Calculated properties

Tl2SnAs2Se6 [P-3] by HSE06 with spin-orbit coupling where it matters -> electron band mass 0.36 m0
ScIn2CrS6 [R3] by r²SCAN -> effective mass of electrons in the (001) plane 1.6 m0, effective electron mass in the c direction 1.3 m0
antifluorite Na2Se by r2SCAN+rVV10 -> Bader volume averaged over Na sites 10.5 Å^3, Bader volume averaged over Se sites 55.6 Å^3
chalcopyrite BeSiAs2, mobile holes (h⁺) by HSE06 + spin-orbit coupling -> 900 K Seebeck coefficient when doped to 1e+18 carriers per cubic centimeter 631 μV/K, 900 K Seebeck coefficient when doped to 1e+19 carriers per cubic centimeter 434 μV/K, 900 K Seebeck coefficient when doped to 1e+20 carriers per cubic centimeter 247 μV/K, 900 K Seebeck coefficient when doped to 1e+21 carriers per cubic centimeter 103 μV/K
Ti2Fe2Rh2InAl [P-4m2] by PET-OMat-S (machine-learned potential) -> C44 99.49 GPa, Poisson's ratio (Voigt–Reuss–Hill average) 0.273, polycrystalline longitudinal sound velocity 6.084 km/s, transverse elastic wave velocity in the polycrystal 3.398 km/s, θD from the mean sound velocity 466.3 K
Ca2Ge [Pnma] by HSE06 + spin-orbit coupling -> intrinsic carrier concentration at 600 K 2.5e+16 cm^-3, intrinsic carrier concentration at 900 K 6.5e+17 cm^-3
Pd5PtAu2 [Pbam] by r²SCAN -> Bader volume averaged over Pd sites 14.8 Å^3, Bader volume averaged over Pt sites 16.9 Å^3, Bader volume averaged over Au sites 16.8 Å^3
Y3InC [Pm-3m] by r²SCAN -> PDOS(EF) of yttrium 4d orbitals per eV per atom of Y 0.096, PDOS(EF) of indium 5s orbitals per eV per atom of In 0.001, PDOS(EF) of indium 5p orbitals per eV per atom of In 0.031, PDOS(EF) of carbon 2p orbitals per eV per atom of C 0.005
CuAu5Sn4, (110) film, about 12 Å thick by vdW-DF2 -> electron work function 4.60 eV
Fe3Ni2 [P4/mmm], -0.8% uniaxial strain along [100] by HSE06 -> computed VBM–CBM gap 0.00 eV
Co2B [I4/mcm] by r²SCAN -> volume per atom 8.6 Å3/atom [measured: volume 8.85 Å³/atom (diffraction)]
MgMn8Si10O30 [P1] by r2SCAN+U -> ΔEf -2.72 eV per atom
I-42d CuGaTe2 (110)/F-43m InAs (110) heterostructure by r2SCAN+rVV10 -> valence band discontinuity ΔEv (positive if higher in CuGaTe2) 0.51 eV
CuFeP2O7 [P1] by r2SCAN+U -> rigidity modulus 46.6 GPa, E-modulus 123 GPa, Poisson's ratio (μ) 0.32, ρ 4.04 g/cc, K 98.5 GPa, universal anisotropic index 1.8
CaCuN [Cmcm] by r²SCAN -> effective electron mass in the c direction 0.38 m0, electron m* (∥ a) 0.52 m0, electron m* (∥ b) 1.4 m0
Zr3Pd4Bi4 [I-42m] by r²SCAN (remark: signs depend on the cell's orientation) -> e14 component of the piezoelectric stress tensor -0.01 C/m2, e36 component of the piezoelectric stress tensor -0.02 C/m2